Simulation summary

C14 HfMn2 (space group P63/mmc)
functional: r2SCAN
length of lattice vector c: 8.261 Å
lab value: a = 4.995, c = 8.213 Å (diffraction)

Pd5Pb2 (space group P4/mmm), (112) surface
functional: r2SCAN
r2SCAN-calculated energy of nondissociative adsorption of H2O: -0.38 eV

NpCoGe2 (space group Cmcm)
functional: r2SCAN
Drude plasma energy ħΩ_p: 3.00 eV
RMS Fermi velocity: 3.26 ×10⁵ m/s
product of resistivity and mean free path: 19.1 ×10⁻¹⁶ Ω m²
minimum plasma frequency: 1.89 eV
largest intraband plasma frequency: 4.03 eV
product of bulk resistivity and mean free path (ρ0λ) along the optimal axis: 11.1 ×10⁻¹⁶ Ω m²

lanthanum yttriate(010) slab (space group Cm)
functional: r2SCAN
specific surface energy: 1.25 J m⁻²

La2PdCu3Zn4 (space group P-4m2)
functional: r2SCAN
400–700 nm absorption cross section per volume of a sphere in water in the small-particle limit: 26 μm²/μm³
700–1350 nm absorption cross section per volume of a sphere in water in the small-particle limit: 3.7 μm²/μm³

Ti6IrBi2 (space group P-62m)
functional: r2SCAN
remark: metallic, and in good metals electrons carry most of the heat
bulk-to-shear modulus ratio: 2.32
speed of sound (longitudinal): 4.42 km s⁻¹
shear-wave speed cs: 2.31 km s⁻¹
Debye-averaged speed of sound: 2.59 km s⁻¹
θD: 289 K
minimum lattice thermal conductivity κ_min: 0.71 W m⁻¹ K⁻¹

LaY2Cu3O6 (space group C2/m)
functional: r2SCAN
average distance from La to its 6 nearest neighbors: 2.433 Å
average distance from Y to its 6 nearest neighbors: 2.292 Å

Bi2Sb4Se9 (space group P-1)
functional: TM
theoretical energy band gap: 0.26 eV

Mg2CdZn2Te5 (space group I-4m2), Nd at the Cd position (NdCd)
functional: r²SCAN+rVV10 with HSE06 band edges
non-4f unpaired-electron count for net charge +1: 0.00
non-4f unpaired-electron count for net charge 0: 1
non-4f unpaired-electron count for net charge -1: 0.00

IrAgZn2 (space group P4/mmm)
functional: r2SCAN
Vzz at the Ag nucleus: -0.58 ×10²¹ V/m²
ηQ(Ag): 0.00
Vzz at the Zn nucleus: 1.38 ×10²¹ V/m²
ηQ(Zn): 0.00
Zn NQCC (absolute value): 4.08 MHz
highest ν_NQR(Zn): 1.22 MHz

InB3P2Sb2 (space group P-4m2)
functional: r2SCAN
lowest optical-branch frequency at the BZ center (negative for an imaginary mode): 74.99 cm⁻¹

orthorhombic-I zirconium(IV) oxide (space group Pbca), free holes
functional: r²SCAN with spin–orbit coupling
Seebeck coefficient α for a doping density of 1e+18/cm³ at 300 K: 710 μV/K
Seebeck coefficient α for a doping density of 1e+19/cm³ at 300 K: 512 μV/K
Seebeck coefficient α for a doping density of 1e+20/cm³ at 300 K: 315 μV/K
Seebeck coefficient α for a doping density of 1e+21/cm³ at 300 K: 133 μV/K

BaZr0.25Ge0.75O3/K0.5Na0.5Ta0.25Nb0.75O3 on K0.5Na0.5Ta0.25Nb0.75O3(001)
functional: a dielectric-dependent hybrid with spin–orbit coupling
remark: this method failed a lab check: barrier for electrons
conduction band discontinuity ΔEc (positive if higher in K0.5Na0.5Ta0.25Nb0.75O3): -0.990 eV

CaSn4Se6(010) slab (space group Cmm2), 8.8 Å thin film
functional: r2SCAN
remark: doubtful
average DOS within approximately ±0.2 eV of the Fermi level: 0.398 states/eV per atom

Cu6NbVTe8 (space group P-42m), Nb on the vanadium site (Nb_V), in the growth limit that most favours this defect
functional: r²SCAN+rVV10 with HSE06 band edges
energy of defect formation with the Fermi level at the gap centre: 0.01 eV

Ba2PtAuAs2 (space group P-6m2)
functional: r²SCAN+rVV10
distance between the nearest gold and arsenic atoms: 2.55 Å
distance between the nearest platinum and arsenic atoms: 2.55 Å
distance between the nearest barium and platinum atoms: 3.41 Å